Computed values

[r²SCAN+rVV10 with HSE06 band edges] ML MoSi₂N₄/Pd(110) (remark: this method failed a lab check: a barrier's change between two contacts, against spectra): ΦBn = 0.45 eV, ΦBp = 1.927 eV
[HSE12s] VTa4NbC6 (P3m1): density of states N(E) averaged over approximately EF ± 0.4 eV = 0.292 states/eV per atom
[r²SCAN] CeAu₂Si₂ (I4/mmm): computed bandgap = 0.00 eV [observed: band gap 0 eV (a metal, no gap)]
[r²SCAN] NbPdPt₂ (Pmmn): partial DOS of Nb 4d states at EF per eV and Nb atom = 0.64, partial DOS of Pd 4d states at EF per eV and Pd atom = 0.29, partial DOS of Pt 5d states at EF per eV and Pt atom = 0.25
[r²SCAN+DMFT at 600 K with a fixed double counting] YFeC (P4₂/mmc), double counting: fixed, bands: r2scan, kelvin: 600: magnetic-ion contribution to the states at the poorer edge of the DMFT gap (0 if there is no gap or a wide band sets it) = 0.00 %
[r²SCAN] LiTaO3 (P-1): E(VB) − E(VB−1) = 0.11 eV
[r²SCAN] La₂YAs₂ (P4/mbm): formation energy = -1.43 eV atom⁻¹
[r²SCAN] Mg₃Ir₄Ge₄ (Immm): EFG Vzz (Ge) = -12.7 ×10²¹ V/m², asymmetry parameter of the electric field gradient at Ge = 0.46, modulus of the germanium nuclear quadrupole coupling e²Qq/h = 60.0 MHz, maximum germanium nuclear quadrupole resonance (NQR) frequency = 9.83 MHz
[r²SCAN+U] BaFe₂F₇ (P-1): computed minimum direct band gap = 2.33 eV
[HSE06+D3] Cl (Cmce), at 6 GPa: average volume per atom = 21.2 Å^3/atom [observed: Cl (Cmce) at ambient pressure: volume 29.05 Å³/atom (diffraction)]
[HSE06] Cs2PdCl2F4 (I4/mmm): computed minimum direct band gap = 2.95 eV, computed Eg (with SOC) = 2.85 eV
[r²SCAN+U] LiMgMoF₆ (P-31c): computed minimum direct band gap = 5.18 eV